DFT results

Task: estimate the SevenNet-0 (machine-learned potential) result for Cs3FCl2 (P-3m1, No. 164).
Answer: c44 7.90 GPa, Voigt-Reuss-Hill Poisson ratio ν_VRH 0.350, polycrystalline longitudinal sound velocity 2.481 km s⁻¹, transverse elastic wave velocity in the polycrystal 1.192 km s⁻¹ and elastic Debye temperature θD 118.5 K

Task: estimate the r²SCAN result for SrPdCuAs2 (strontium palladium copper arsenide) (P4/nmm, No. 129).
Answer: electronic DOS at the Fermi energy 0.28 per eV per atom

Task: estimate the r²SCAN result for HfZr2Rh2PdAl3 (Amm2).
Answer: bulk modulus B0 158 GPa

Task: estimate the r²SCAN result for MgNi7Sb2 (magnesium nickel antimonide) (I4/mmm, No. 139).
Answer: net spin magnetisation including spin-orbit coupling 1.00 μB per formula unit

Q: What does r²SCAN give for YVO4 (I41/amd) (+1.5% uniaxial strain along [001])?
A: The cell parameter a is 7.099 Å, the c-axis lattice parameter is 6.391 Å, the mass density is 4.204 g/cm³, the average nearest-neighbor distance is 1.811 Å, the smallest first-neighbour distance of vanadium is 1.714 Å and the longest center-to-vertex distance in the V coordination polyhedron is 1.714 Å.
Experimentally, unstrained YVO4 (tetragonal, I41/amd) has a = 7.144 Å. Experimentally, unstrained YVO4 (zircon, I41/amd) has a density of 4.23 g/cm³ (single crystal).

Q: What does r²SCAN give for Ba2Sr2Zn3Si5 (barium strontium zinc silicide) (P-6m2, No. 187)?
A: The volume-normalized absorption cross section of a small nanosphere in water (400–700 nm) is 16 μm²/μm³ and the volume-normalized absorption cross section of a small nanosphere in water (700–1350 nm) is 6.1 μm²/μm³.

Task: estimate the PET-OMAD-S (machine-learned potential) result for Au2Ag6Sb (gold silver antimonide) (Immm, No. 71).
Answer: cell volume per atom 17.6 Å³ per atom

Q: What does r²SCAN give for intermetallic Sr8Rh5 (Pm-3m, No. 221)?
A: The number of 4d electrons per rhodium atom in filled states is 9.1 and the centroid of the occupied Rh 4d PDOS (EF = 0) is -1.49 eV.

Task: estimate the GGA-PBEsol result for intermetallic Ti3Pt (Pm-3m, No. 221).
Answer: density of electronic states g(E) within roughly 0.2 eV on either side of the Fermi level 1.578 states/eV per atom and average Fermi velocity 2.371 10⁵ m/s

Task: estimate the r2SCAN+rVV10 with HSE06 band edges result for Fm-3m BaSe(100) on Fm-3m Na2Se(110).
Answer: valence band offset of the film with respect to the substrate 0.0666 eV and conduction band offset of the film with respect to the substrate -0.213 eV

Q: What does r2SCAN+U give for MnTiTaO6 (manganese titanium tantalum oxide) (P42nm, No. 102)?
A: The enthalpy of formation is -2.90 eV/atom.

Task: estimate the GGA-PBEsol result for a neutral Se_Te center (next to 2 Mo and 1 W) in a sheet of Mo2WSe3Te3 (27-atom simulation cell, with respect to the elemental phases).
Answer: formation enthalpy -0.72 eV

Q: What does OFR2 give for CdSn3O4 (cadmium tin oxide) (I4mm, No. 107)?
A: The calculated bandgap is 0.48 eV.

Q: What does GGA-PBEsol give for a P_As center in Pd3As (palladium arsenide) (P1, No. 1) (on 1 of 8 sublattice sites)?
A: The density of electronic states g(E) within roughly 0.4 eV on either side of the Fermi level is 0.426 states/eV per atom.

Task: estimate the r²SCAN result for Fe2PtAl3 (P4/mmm) (+2% uniaxial strain along [100]) (remark: doubtful: the k-mesh, or the interpolation on it, may be too coarse).
Answer: mean ε_trans -0.861 %

Task: estimate the r²SCAN result for LiCu3Br4 (lithium copper bromide) (I-42m, No. 121).
Answer: mh* (ab plane) 1.8 m0 and effective mass of holes in the c direction 1.9 m0

Task: estimate the r2SCAN+rVV10 and r2SCAN result for CaSb2F12 (C2).
Answer: conduction-band Fröhlich electron–phonon coupling constant 4.21, stabilisation energy of the electron polaron 202 meV, effective mass of the electron polaron 2.3 m0 and mean LO phonon frequency ωLO 45 meV

Q: What does PBE0 give for CsYCdSe3 (cesium yttrium cadmium selenide) (Cmcm, No. 63)?
A: The cell volume per atom is 32.3 Å³ per atom.
Experimentally, it has a volume of 30.91 Å³/atom (153 K, diffraction).

Task: estimate the r2SCAN+rVV10 result for Y6Ge2As3Te (C2/m, No. 12).
Answer: plasma energy ħω_p 2.53 eV, square root of the mean-square Fermi velocity 4.57 ×10⁵ m/s, electrical resistivity times electron MFP 38.2 ×10⁻¹⁶ Ω m², minimum unscreened plasma frequency 2.05 eV, largest principal value of ωp 3.20 eV and ρλ product along the best axis 23.5 ×10⁻¹⁶ Ω m²

Q: What does r2SCAN+rVV10 with HSE06 band edges give for a Eu_Na center in Na2PbI4 (sodium lead iodide) (Cmmm, No. 65)?
A: The no. of unpaired electrons for defect charge +1 is 7, the no. of unpaired electrons for defect charge -1 is 7 and the no. of unpaired electrons for defect charge -2 is 8.

Q: What does HSE give for intermetallic LaHfRh2(1 1 0) (P4/mmm, No. 123) (d_slab = 9.2 Å)?
A: The density of electronic states g(E) within roughly 0.2 eV on either side of the Fermi level is 0.572 states/eV per atom.

Task: estimate the r2SCAN+rVV10 result for amorphous SbTeSe (atomic ratio Sb:Te:Se = 8:82:10) (remark: a learned potential made the glass; this method failed its lab check; its conductivities tend to be low).
Answer: Allen-Feldman thermal conductivity at 100 K 0.142 W/mK, Allen-Feldman thermal conductivity at 150 K 0.147 W/mK, Allen-Feldman thermal conductivity at 200 K 0.149 W/mK, Allen-Feldman thermal conductivity at 250 K 0.150 W/mK, Allen-Feldman thermal conductivity at 400 K 0.150 W/mK and Allen-Feldman thermal conductivity at 500 K 0.151 W/mK

Q: What does r²SCAN give for Cu8As2P (Immm, No. 71)?
A: The principal component of the electric field gradient at the arsenic site is 3.83 ×10²¹ V/m², the electric field gradient asymmetry η at the arsenic nucleus is 0.27, the magnitude of the As quadrupole coupling constant is 28.8 MHz, the highest zero-field quadrupole resonance frequency of the As nuclei is 14.6 MHz, the principal component of the electric field gradient at the phosphorus site is -1.75 ×10²¹ V/m² and the electric field gradient asymmetry η at the phosphorus nucleus is 0.55.

Task: estimate the r2SCAN+rVV10 result for a (0 1 0) slab of hafnium pentatelluride (HfTe5) (Cmcm, No. 63) (outermost layer 2 Te, subsurface Te).
Answer: surface energy 0.14 J m⁻²

Task: estimate the r²SCAN result for intermetallic ErZnIn (P63/mmc, No. 194).
Answer: ρλ product along the least favorable axis 18.5 ×10⁻¹⁶ Ω m²

Q: What does r2SCAN with HSE06 band edges give for a N_O center in stillwellite-type LaSiBO5 (P31, No. 144) (site 3a: 0.33 0.14 0.31)?
A: The no. of unpaired electrons for defect charge +1 is 0.00, the no. of unpaired electrons for defect charge 0 is 1 and the no. of unpaired electrons for defect charge -1 is 0.00.

Task: estimate the r²SCAN result for intermetallic W2CuAl5 (P4/mmm, No. 123).
Answer: mean atoms-in-molecules (AIM) charge on W -3.24 e, mean atoms-in-molecules (AIM) charge on Cu -0.64 e and mean atoms-in-molecules (AIM) charge on Al 1.43 e

Task: estimate the r²SCAN result for intermetallic Au4InSn12 (Im-3, No. 204).
Answer: real part ε1 of the complex permittivity for 633 nm light -15 and imaginary part of the dielectric function at 633 nm 34

Q: What does r2SCAN+rVV10 give for CrLiGeS3 (P21/m, No. 11)?
A: The enthalpy of formation is -0.96 eV/atom.

Q: What does r²SCAN give for Zr4Os2C (zirconium osmium carbide) (Fd-3m, No. 227) (remark: metallic, and in good metals electrons carry most of the heat)?
A: The bulk-to-shear modulus ratio is 2.29, the longitudinal elastic wave velocity (vl) is 5.44 km s⁻¹, the shear wave velocity is 2.86 km s⁻¹, the average sound speed v_avg is 3.19 km s⁻¹, the θ_Debye is 368 K and the minimum lattice thermal conductivity κ_min is 0.93 W/mK.

Task: estimate the HSE result for PbInN (P4/nmm).
Answer: minimum optical phonon frequency ω_min at the Γ point (imaginary modes negative) -212.7 cm^-1

Q: What does HSE06 + spin-orbit coupling give for KAgSe (potassium silver selenide) (P4/nmm, No. 129)?
A: The intrinsic Seebeck coefficient along the a axis at 900 K is -368 μV K⁻¹ and the Seebeck tensor component Scc at 900 K without doping is -829 μV K⁻¹.